- Sn5Se3Te2 in C2/m: PBEsol formation energy from the elements -0.4 eV/atom
- Ga2Te3 in P42/mnm, no. 136: r2SCAN+rVV10 formation energy from the elements -0.3 eV/atom; vs measured: Ga2Te3 (F-43m): formation enthalpy -193 kJ/mol, or -0.40006 eV/atom (298 K, calorimetry)
- FeB-type YPt: r2SCANh formation energy from the elements -1.4 eV/atom; vs measured: formation enthalpy -208 kJ/mol, or -1.078 eV/atom (powder, direct synthesis calorimetry at 1473 K)
- MgMoPd6 in P4/mmm: PET-OMAD-S (machine-learned potential) formation energy from the elements -0.3 eV/atom
- TaNi2Ru in I4/mmm: r2SCAN formation energy from the elements -0.3 eV/atom
- CsBa2O6I in R3, no. 146: PBEsol formation energy from the elements -1.8 eV/atom
- Mo2TiS3Se3 in P3m1, no. 156: LDA (remark: doubtful: it includes the strain energy of another functional's geometry) formation energy from the elements -0.8 eV/atom
- Sr3Al2O6 in R-3m: r2SCAN+rVV10 formation energy from the elements -3.2 eV/atom; vs measured: Sr3Al2O6 (Pa-3): formation enthalpy -3544.7 kJ/mol (298 K)
- Cu3Ge2Sb5 in P4/mmm, no. 123: r2SCAN+rVV10 formation energy from the elements 0.3 eV/atom
- KRh4Ga5 in P4/nmm, no. 129: r2SCAN+rVV10 formation energy from the elements -0.5 eV/atom
- Sc2SeS in P4/mmm, no. 123: r2SCAN formation energy from the elements -1.9 eV/atom
- Rh3Tl4 in R-3m, no. 166: r2SCAN formation energy from the elements 0.1 eV/atom
- Cs2PdS2 in Immm, no. 71: LDA formation energy from the elements -1.2 eV/atom
- Ba7Al4Ge9 in Fmm2: r2SCAN formation energy from the elements -0.6 eV/atom
- Mg3Si6As8 in P4332, no. 212: r2SCAN formation energy from the elements -0.3 eV/atom
- Zr3Rh2PdAl3 in P-62m: PET-OMat-S (machine-learned potential) formation energy from the elements -0.8 eV/atom